Calculated properties

Within DFT-r2SCAN, Mg4Pd5Au (P4/mmm) is found to have a mean interband ε2 from 800 to 2500 nm of 23. Within HSE06 with spin–orbit coupling, negative charge carriers (e⁻) in dehydroxylated pyrophyllite (Al2Si4O11) is found to have a Seebeck coefficient at 600 K (doping 1e+18 per cm³) of -495 μV/K, a Seebeck coefficient at 600 K (doping 1e+19 per cm³) of -299 μV/K and a Seebeck coefficient at 600 K (doping 1e+20 per cm³) of -126 μV/K. Within r2SCAN+rVV10, La5As4Br (I4/m) is found to have a unscreened plasma energy of free electrons of 3.58 eV, a least unscreened plasma energy over polarisations of 3.51 eV, a lowest plasmon of 1.26 eV, a width of clear window above plasmon of 0.44 eV, a sunlight absorbed by an opaque piece of 62 % and a daylight through a 10 nm film of 50 %. Within DFT-r2SCAN, LaYO3 (R-3) is found to have a lowest optical phonon at the zone centre (negative if imaginary) of 122.4 cm⁻¹, a mean lattice thermal conductivity at 300 K of 5.969 W/(m K), a lattice thermal conductivity across the c axis at 300 K of 6.287 W/(m K), a lattice thermal conductivity along the c axis at 300 K of 5.334 W/(m K) and a mean lattice thermal conductivity at 300 K with a single isotope of each element of 5.970 W/(m K). TiSi(001)/BeTe(110) was studied in r2SCAN+rVV10 (remark: this method failed a lab check: work of separation), where its work of separation equals 0.65 J/m². Within r2SCAN+U, Cs2NaCoF6 (C2/m) is found to have a rms displacement along one axis at 298 K (Cs) of 0.128 Å, a rms displacement along one axis at 298 K (Na) of 0.118 Å, a rms displacement along one axis at 298 K (Co) of 0.097 Å and a rms displacement along one axis at 298 K (F) of 0.135 Å. BaIr2Sn2 (I4/mmm) was studied in DFT-r2SCAN, where its electrons per atom (filled shells, Ba 5p) equals 6.0, its band centre from the Fermi level (filled shells, Ba 5p) equals -13.78 eV, its electrons per atom (filled shells, Ir 5d) equals 8.2, its band centre from the Fermi level (filled shells, Ir 5d) equals -2.67 eV, its electrons per atom (filled shells, Sn 5s) equals 1.5 and its band centre from the Fermi level (filled shells, Sn 5s) equals -7.94 eV. ScSbF6 (P21) was studied in r2SCAN+rVV10, where its calculated band gap equals 5.0 eV. Within r2SCAN+rVV10, BaCuAgSb2 (I-4m2) is found to have a states at Fermi level with spin-orbit coupling of 0.29 per eV per atom. Within rVV10, MnWO4 (P2/c) (remark: without LO-TO splitting) is found to have a highest zone-center phonon of 766 cm-1. As measured, MnWO4 (P2/c) has a highest zone-centre phonon of 885 cm⁻¹ (Raman scattering). Hf2AgZn3 (Fmmm) was studied in DFT-r2SCAN, where its unscreened plasma energy of free electrons equals 4.84 eV, its least unscreened plasma energy over polarisations equals 3.57 eV, its lowest plasmon equals 3.87 eV, its width of clear window above plasmon equals 0.00 eV, its plasmonic quality −ε1/ε2 at 633 nm equals 0.27 and its sunlight absorbed by an opaque piece equals 43 %. BiSb3Te6 (R3m) (calculated at 300 K) was studied in r2SCAN+rVV10, where its median free path (heat carriers) equals 15 nm, its median speed (heat carriers) equals 1.3 km/s and its median lifetime (heat carriers) equals 12 ps. K3TaPo3Se (R3m) was studied in r2SCAN+rVV10 shifted to the HSE06 gap, where its refractive index at 589 nm (across c) equals 3.25 and its refractive index at 589 nm (along c) equals 2.75. Within DFT-r2SCAN, TbFe4Al8 (I4/mmm) is found to have an absorption of a small sphere in water (400 to 700 nm) of 15 μm²/μm³ and an absorption of a small sphere in water (700 to 1350 nm) of 5.6 μm²/μm³. LaNi4Cu (F-43m) was studied in DFT-PBEsol, where its volume equals 14 Å³/atom. P2Te2S (R-3m) was studied in vdW-DF-C09, where its lowest optical phonon at the zone centre (negative if imaginary) equals 66.43 cm⁻¹.